Simulation summary

Compound & Symmetry & System & experiment & Functional & Result \\
\hline
bronze-phase TiO₂ & - & - & density 3.73 g/cm³ (TiO2(B), monoclinic); TiO2 (phase not stated): cohesive energy 456 kcal/mol, or 6.59 eV per atom & DFT-r2SCAN & ρ_calc 3.72 g/cm3; cohesive energy (E_coh) 6.78 eV/atom \\
Ac2BiI2 & R-3m & - & - & r²SCAN+rVV10 & V/N 44 Å³/atom \\
TlInP₂ & P4̄2₁m & - & - & r²SCAN+rVV10 & bulk modulus B0 36 GPa \\
SrAu₂ & P6/mmm & - & SrAu2 (Imma): volume 24.15 Å³/atom (diffraction) & r²SCAN+rVV10 & V/N 25 Å³/atom \\
GaAlSb2 & P-4m2 & -1.2% biaxial strain in the (001) plane & - & DFT-PBEsol & elastic stiffness c13 41.21 GPa; elastic stiffness c33 88.05 GPa; elastic stiffness c44 38.16 GPa; total energy per atom referenced to zero strain 2.451 meV atom⁻¹; avg. in-plane stress (+ = tension) -1.011 GPa; Poisson's ratio νH in the Hill approximation 0.271 \\
HgZnAsO4 & P-1 & - & - & DFT-r2SCAN & calculated bandgap 3.0 eV \\
TiNiSn & F4̄3m & lattice fixed to that of HfNiSn & - & PBEsol0 & magnetic moment per atom 0.0 μ_B/atom \\
NaNCO & R3m & at a pressure of 8 GPa & - & DFT-r2SCAN & volume change -16.47 % \\
zavaritskite (BiOF) & - & - & - & DFT-PBE & ΔEf -1.8 eV/atom \\
KLiCdTe2 & I-4m2 & - & - & r²SCAN+rVV10 & ρ_calc 4.48 g/cm3; formation energy with respect to competing phases -23 meV atom⁻¹; cohesive energy (E_coh) 2.77 eV/atom \\
half-Heusler NiZnSb & - & - & - & DFT-PBEsol & D(E) averaged from about 0.2 eV below to about 0.2 eV above EF 0.370 states/eV per atom; average Fermi velocity 8.572 10⁵ m/s \\
NaCl-type CaSe & - & -2% biaxial strain parallel to (001) & unstrained CaSe (Fm-3m): band gap 3.85 eV & GW (G0W0@PBE) & calculated bandgap 3.4 eV \\
B3 AlP & - & - & - & SCAN & V/N 20 Å³/atom \\
GaSeBr & Pnma & - & - & HSE06+D3 & ΔEf -0.8 eV/atom \\
HfTaTe₄ & P2/m & free-standing 2D crystal, 4-layer slab & - & rev-vdW-DF2 & E_vac − EF 4.7 eV \\
Ga₂Te₅ & I4/m & - & Ga2Te5 (I4/m): smallest direct gap 1.36 eV (film, optical absorption corrected for scattering) & r²SCAN+rVV10 & calculated bandgap 1.2 eV \\
(C₂H₁₀N₂)(Br₂)Br₂ & C2/c & - & - & r²SCAN+rVV10 & magnetic moment per atom 0.0 μ_B/atom \\
La3Th & P4/mmm & - & - & isotropic Eliashberg theory in PBEsol & superconducting critical temperature Tc from the isotropic Eliashberg equations 10.9 K \\
Ba₆CdSn₃Nb₂O₁₈ & P3̄m1 & - & - & DFT-HSE06 & valence-band Nv*K* at the HSE06 level 3.4; density of states effective mass of holes calculated with the HSE06 hybrid functional 6.12 m₀; mh* in the lightest direction (HSE06) 2.32 m₀; mh* in the heaviest direction (HSE06) 3.87 m₀; minimum vertical separation between the two highest valence bands near the VBM (HSE06) 0.00 eV; assured hole complexity factor calculated with the HSE06 hybrid functional 3.4 \\
Ti₂NCl₂ MXene & - & - & - & r²SCAN+rVV10 & transport spin polarisation Pt (negative for minority spin) 0.0 %; rms Fermi velocity 5.01 10⁵ m/s; lowest Drude plasma frequency in any crystal direction 0.40 eV; ρ0λ 19.5 10⁻¹⁶ Ω m²; ρλ along the best axis 13.1 10⁻¹⁶ Ω m²; maximum plasma frequency over all directions 4.37 eV \\
Sr₂NiRhO₆ & I4/m & - & - & DFT-r2SCAN & ρ_calc 6.06 g/cm3; formation energy with respect to competing phases 61 meV atom⁻¹; cohesive energy (E_coh) 4.91 eV/atom \\
NaSbN₂ & R3̄m & - & - & DFT-r2SCAN & ρ_calc 5.71 g/cm3 \\
rhombohedral perovskite KNbO₃ & - & at a pressure of 4 GPa & KNbO3 (orthorhombic, Amm2) at ambient pressure: thermal conductivity 4 W/(m K) & PET-OMAD-S (machine-learned potential) & mean phonon thermal conductivity κph at a temperature of 300 K 10.10 W m-1 K-1; phonon thermal conductivity κph in the plane normal to c at room temperature 10.02 W m-1 K-1; c-axis κ_lat at room temperature 10.25 W m-1 K-1; average κL at room temperature (isotopically pure) 10.15 W m-1 K-1 \\
ZnCd₃TeSe₂S & Cm & - & - & Stillinger-Weber (force field) & polycrystalline shear wave velocity 2.345 km/s; Debye temperature from elastic constants 258.8 K \\